Simulation summary

With DFT (r2SCAN), we obtain for monoclinic LaHgGe in C2/m, monoclinic a volume of 26.0 Å³ per atom.
Calculations on triclinic Cu2In2TeSeS2 in P1, triclinic with DFT-PBEsol yield a volume of 23.6 Å³ per atom.
Calculations on orthorhombic Bi2I4O13 in P212121, orthorhombic with r2SCAN+rVV10 yield a volume of 15.4 Å³ per atom. Measurements on it find a volume of 15.62 Å³/atom (163 K, diffraction).
With HISS+SOC, we obtain for monoclinic Sn2Si3Ge3 in Pm, monoclinic a volume of 24.2 Å³ per atom.
Calculations on La4BCl4 in C2/m with r2SCAN+rVV10 yield a volume of 26.9 Å³ per atom.
Calculations on tetragonal LiLuCu2F8 in I422, tetragonal with r2SCAN+U yield a volume of 11.4 Å³ per atom.
Calculations on rhombohedral InAlO3 in R3c, rhombohedral (-1.5% biaxial strain in the (0001) plane) with DFT (r2SCAN) yield a volume of 10.0 Å³ per atom.
With DFT-PBEsol, we obtain for tetragonal NaK2OCl in P4/mbm, tetragonal a volume of 23.8 Å³ per atom.
Calculations on tetragonal AuInHfO5 in P4212, tetragonal with DFT (r2SCAN) yield a volume of 11.4 Å³ per atom.
Calculations on tetragonal MnIrPdAl in I-4m2, tetragonal with DFT (r2SCAN) yield a volume of 14.1 Å³ per atom.
Calculations on orthorhombic Ta2NiPt in Pmm2, orthorhombic (at 2 GPa) with PET-OMAD-S (machine-learned potential) yield a volume of 14.9 Å³ per atom.
Calculations on monoclinic Rb2SrMgBr6 in P21/c, monoclinic with r2SCAN+rVV10 yield a volume of 33.5 Å³ per atom.
With DFT (r2SCAN), we obtain for tetragonal La2PdAl7 in I41md, tetragonal a volume of 20.7 Å³ per atom.
Calculations on β-CuCNS in R3m with PET-MAD-S 1.6 (machine-learned potential) yield a volume of 17.0 Å³ per atom. When CuCNS (Pbca) is measured, the volume is 16.53 Å³/atom (diffraction).
With vdW-DF, we obtain for monoclinic Na2CuF4 in P21/c, monoclinic (+1.2% biaxial strain in the (010) plane) a volume of 13.5 Å³ per atom. As measured, unstrained Na2CuF4 (P21/c) has a volume of 12.26 Å³/atom (diffraction).
Calculations on tetragonal MgBe2ZnS4 in P-42m, tetragonal with DFT-PBEsol yield a volume of 17.3 Å³ per atom.
With HSE12s, we obtain for rhombohedral CdHg4SeTe4 in R3m, rhombohedral a volume of 34.0 Å³ per atom.
With revTPSS, we obtain for orthorhombic SrBi4Ta2O11Te in Pmc21, orthorhombic a volume of 15.4 Å³ per atom.
Calculations on rhombohedral PrAuO3 in R-3c, rhombohedral with SOGGA (remark: doubtful: the cell isn't fully relaxed) yield a volume of 13.2 Å³ per atom.
With DFT (r2SCAN), we obtain for monoclinic LiCd2InS4 in Cm, monoclinic a volume of 24.2 Å³ per atom.
Calculations on trigonal NiZrSnO6 in P312, trigonal with r2SCAN+U+rVV10 yield a volume of 11.0 Å³ per atom.
With r2SCAN+rVV10, we obtain for monoclinic Na3Sr2PaTe6 in C2/m, monoclinic a volume of 33.6 Å³ per atom.
With DFT (r2SCAN), we obtain for hexagonal PrNi5Sn in P63/mmc, hexagonal a volume of 14.6 Å³ per atom.
Calculations on Ta3V2W4 in P-3m1 with DFT (r2SCAN) yield a volume of 15.9 Å³ per atom.